With DFT-PBEsol, we obtain for AlB2-type LuB2 (P6/mmm) an incompressibility of 188 GPa.
With PBEsol+DMFT at 600 K with J = 0.4 eV and a fixed double counting, we obtain for cattierite (cobalt disulfide) (j: 0.4, double counting: fixed, kelvin: 600) a proportion of states on the magnetic ions at the poorer edge of the DMFT band gap, defined as 0 if the gap is absent or set by a broad band of 0.0 %.
With rVV10, we obtain for KTaO3 (Pm-3m) (-4.5% uniaxial strain along [001]) a strain energy of 38.64 meV per atom and a σ_uniaxial (tensile > 0) of -22.39 GPa.
With DFT-r2SCAN, we obtain for NaBO2 (sodium metaborate) (Cmc21) a mean atomic volume of 11.2 A^3/atom. As measured, NaBO2 (R-3c) has a volume of 11.08 Å³/atom (diffraction).
With DFT-r2SCAN, we obtain for Ba2Si2HF (R3m) a theoretical band gap of 0.00 eV.
With HSE06+D3(BJ), we obtain for ζ-niobium(V) oxide (+1.6% uniaxial deformation along [010], cell otherwise fixed) a theoretical Eg (direct) of 4.159 eV. In experiments on unstrained Nb2O5 (orthorhombic, Pbam), the band gap is 3.5 eV.
Calculations on YGeH (Cmcm) with DFT-r2SCAN yield a plasma energy ħω_p (r2SCAN) of 3.47 eV, a line resistivity at 8 nm linewidth and 300 K (square cross-section, r2SCAN) of 39.3 micro-ohm cm, a r2SCAN electron-phonon resistivity at 77 K in the Ziman approximation of 4.33 micro-ohm cm, a temperature coefficient of the phonon-limited resistivity at room temperature of 0.407 % per K, an electron transport lifetime τtr at room temperature (Drude model, r2SCAN) of 14.0 fs and a maximum-to-minimum directional resistivity ratio from the r²SCAN functional of 2.12.
Calculations on LiCu2P2 (I4/mmm) with DFT-r2SCAN yield a line resistivity at 8 nm linewidth and 300 K (square cross-section, r2SCAN) of 26.6 micro-ohm cm and a phonon-limited mass resistivity at room temperature of 46.3 μΩ cm g/cm³.
Calculations on CuAuI2 (Cccm) with DFT-r2SCAN yield an electronic contribution to the dielectric constant of 5.26.
With LDA (VWN), we obtain for beta1-Cu3Al (P = 15 GPa) an electronic density of states near the Fermi level (within about 0.2 eV) of 0.254 states/eV per atom and a mean Fermi speed of 11.98 10⁵ m/s.
With WC, we obtain for ordered In0.5Al0.5P (R-3m) an electronic density of states near the Fermi level (within about 0.2 eV) of 0.474 states/eV per atom and a mean Fermi speed of 5.774 10⁵ m/s.
Calculations on TiTaAl2 (I4/mmm) with DFT-PBEsol yield a ⟨ρλ⟩ (orientational average) of 10.39 10⁻¹⁶ Ω m², a resistivity–mean free path product in the basal plane of 10.50 10⁻¹⁶ Ω m², a ρλ along the c-axis of 10.19 10⁻¹⁶ Ω m² and a VRH Poisson's ratio of 0.282.
Calculations on B1 barium selenide with B3PW91 yield a theoretical band gap of 3.32 eV. Experiment gives it a band gap of 3.42 eV (NaCl type, single crystal, 2 K, indirect, X conduction band to Γ valence band).
With EAM (force field), we obtain for Zr2Ag (I4/mmm) (remark: doubtful: it relaxed to a cell whose proportions differ from the given one's by over 8%) a mean atomic volume of 21.4 A^3/atom. Experiment gives it a volume of 21.08 Å³/atom (diffraction).
Calculations on Mg4As2Se (Fd-3m) with r2SCAN+rVV10 yield a mean atomic volume of 24.3 A^3/atom.
With DFT-PBE, we obtain for ZrSiGe2S8 (Immm) an electronic density of states near the Fermi level (within about 0.4 eV) of 0.282 states/eV per atom.
Calculations on TlCuTe (Pnma) with DFT-r2SCAN yield a ρ_calc of 7.93 g/cm³, a ΔE vs. competing phases of 24 meV per atom and a cohesion energy of 2.95 eV atom⁻¹.
Calculations on demicheleite-(Br) (bismuth sulfobromide) with DFT-r2SCAN yield an electron DOS mass of 1.37 mₑ, an electron effective mass in the lightest direction of 0.28 mₑ, a m*e along the heaviest axis of 1.21 mₑ, an energy of the next band above the CBM at the same k-point, relative to the CBM of 0.35 eV, a hole DOS mass of 2.43 mₑ and a smallest principal effective mass of holes of 0.97 mₑ.
With r2SCAN+rVV10, we obtain for vacancy-ordered double perovskite Cs2PtCl6 (Fm-3m) a ρ_calc of 4.29 g/cm³, a ΔE vs. competing phases of -194 meV per atom and a cohesion energy of 3.32 eV atom⁻¹. As measured, it has a density of 4.197 g/cm³.
With DFT-r2SCAN, we obtain for Ba2NpS6 (I-4m2) a ρ_calc of 4.88 g/cm³, a ΔE vs. competing phases of 19 meV per atom and a cohesion energy of 4.67 eV atom⁻¹.
With PET-MAD-S 1.6 (machine-learned potential), we obtain for ordered WGe0.5Si1.5 (P4mm) a lowest optical-branch frequency at the BZ center (negative for an imaginary mode) of 127.0 1/cm.
With DFT-r2SCAN, we obtain for half-Heusler ScPtSb a net magnetic moment μ of 0.00 μ_B/atom.
Calculations on rock-salt quicklime with PBE0 yield a theoretical Eg (direct) of 6.915 eV. When it is measured, the smallest direct gap is 6.88 eV (NaCl type, single crystal, 2 K, direct gap at X point).
Calculations on Li4Cr3MoO8 (R-3m) with DFT-HSE06 yield a largest atom-resolved magnetic moment of 2.43 μ_B, a net magnetization of 0.49 T and an energy by which FM order is favored over the best competing order of -124 meV per magnetic atom.